## scandium rhodium sulfide (Sc₅Rh₃S₁₂) (P1̄)
r²SCAN results
V/N: 19.8 Å³ per atom

## ordered W₀.₅Mo₀.₅O₃ (P2₁)
r²SCAN+rVV10 results
V/N: 12.7 Å³ per atom

## lithium metaborate (I4̄2d), +1.5% biaxial strain in the (001) plane
PBEsol results
theoretical energy gap: 7.24 eV
measured: unstrained LiBO2 (P21/c): optical gap 7.56 eV (vacuum-UV transmission cutoff)

## zinc-blende aluminum phosphide
PBE results
theoretical energy gap: 1.63 eV
measured: band gap 2.45 eV (300 K)

## AlB2-type YB2 (P6/mmm), at 3 GPa
PBEsol results
basal-plane resistivity scaling figure of merit (ρ_0λ): 10.02 10⁻¹⁶ Ω m²
out-of-plane (c-axis) ρλ product: 14.09 10⁻¹⁶ Ω m²

## intermetallic TaRuCoAl (P4mm), +1.5% biaxial strain in the (001) plane
r²SCAN results
V/N: 14.1 Å³ per atom

## CdAl2Se4 (R-3m)
r²SCAN results
net magnetization: 0.00 Bohr magnetons per atom

## BaPb2Cl6 (P31c)
r²SCAN+rVV10 results
V/N: 26.5 Å³ per atom

## rubidium palladium copper telluride (Rb₃Pd₂CuTe₂) (C2/m)
r²SCAN results
V/N: 30.1 Å³ per atom

## CdZnS2 (P-4m2), +2.4% biaxial strain in the (001) plane, other dimensions held
PBE+D3(BJ) results
theoretical energy gap: 1.47 eV

## LiLuSiO4 (Pbcn)
HSE06 results
theoretical minimum direct band gap: 7.13 eV
calculated density: 6.50 g/cm3
energy above the lowest-energy combination of other phases: 61 meV atom⁻¹

## intermetallic Zr₂RePd(331) surface (Fm3̄m)
r²SCAN+rVV10 results
E_surf: 2.34 J/m2

## Sc4P (Pbcm)
r²SCAN results
largest atomic magnetic moment: 0.24 Bohr magnetons
μ_0M: 0.10 T
absolute value of the spin polarization at E_F: 29 %
min(E_non-FM) − E_FM: 11 meV per magnetic atom

## rhombohedral perovskite lanthanum aluminate, at 3 GPa
r²SCAN results
theoretical lowest direct bandgap: 4.575 eV
measured: LaAlO3 (R-3c) at ambient pressure: band gap 5.6 eV (single crystal, optical measurement)

## scandium molybdenum oxide (ScMoO₃) (R32)
r²SCAN+U results
calculated density: 5.28 g/cm3
energy above the lowest-energy combination of other phases: 19 meV atom⁻¹

## AlB₂P₂As (I4̄m2)
PBE+D3(BJ) results
remark: doubtful
electron effective mass m*: 0.39 m_0

## CN|Ge3|NC at +1.5% strain with 20×10¹² electrons per cm²
r²SCAN results
band gap change due to the Stark effect: -26 meV

## calcium magnesium arsenide (CaMg₅As₄) (P3̄m1)
HSE06 results
theoretical energy gap: 1.66 eV

## TiSn₂OF₆ (Cmcm)
the learned potential PET-MAD, at its own relaxed structure and not DFT's results
V_0 (MLIP-relaxed structure): 16.94 Å³ per atom
MLIP formation energy (MLIP-relaxed structures): -2.784 eV per atom
ML-potential decomposition energy (negative if stable, all structures relaxed with the same potential): 97 meV atom⁻¹

## thorium digermanide (Cmcm)
r²SCAN results
calculated density: 8.86 g/cm3
energy above the lowest-energy combination of other phases: 23 meV atom⁻¹
cohesion energy: 5.22 eV per atom
N(E_F): 0.33 per eV per atom
measured: density 8.64 g/cm³ (ZrSi2 type, pycnometry)

## alpha-boron, at 5 GPa
PBEsol results
V/N: 7.0 Å³ per atom
measured: B (R-3m) at ambient pressure: volume 7.32 Å³/atom (diffraction)

## scandium oxybromide (P4/nmm)
HSE06+D3 results
E_form: -2.80 eV per atom

## CoBrCl (Cc)
r²SCAN results
calculated density: 3.45 g/cm3
energy above the lowest-energy combination of other phases: 19 meV atom⁻¹
cohesion energy: 3.27 eV per atom

## wurtzite AlN (P63mc), -2% biaxial strain in the (0001) plane
PBE results
static dielectric constant: 8.5
measured: unstrained AlN (wurtzite, P63mc): static permittivity 8.8

## CuBeGe₃As₅ (P1)
r²SCAN results
theoretical energy gap: 0.47 eV

## GaAl₂P₂N (Cm)
PBEsol results
bulk modulus: 109 GPa

## alpha-quartz silica (P3₁21)
GW (G0W0@PBE) results
theoretical energy gap: 8.83 eV
measured: band gap 8.9 eV (α-quartz)

## CsSnF3 (Pnma)
HSE06 results
theoretical minimum direct band gap: 4.73 eV

## cubic mercuric fluoride, at 6 GPa
r²SCAN results
V/N: 13.6 Å³ per atom
measured: HgF2 (Fm-3m) at ambient pressure: volume 14.17 Å³/atom (diffraction)

## antifluorite lithium selenide (Fm3̄m), +1% uniaxial strain along [111]
PBEsol results
strain energy: 0.373 meV atom⁻¹
axial stress under uniaxial loading (tensile positive): 0.657 GPa

## sodium lutetium bismuth sulfide (Na₂LuBiS₄) (P2/m)
r²SCAN+rVV10 results
net magnetization: 0.00 Bohr magnetons per atom

## rubidium cadmium fluoride (Rb₂CdF₄) (I4/mmm)
r²SCAN results
calculated density: 4.41 g/cm3
energy above the lowest-energy combination of other phases: -2 meV atom⁻¹
cohesion energy: 3.63 eV per atom